[measured] Al2SiO5 (P-1, 32 atoms per cell, diffraction): cell volume V = 292.3 Å³, or 9.13 Å³ per atom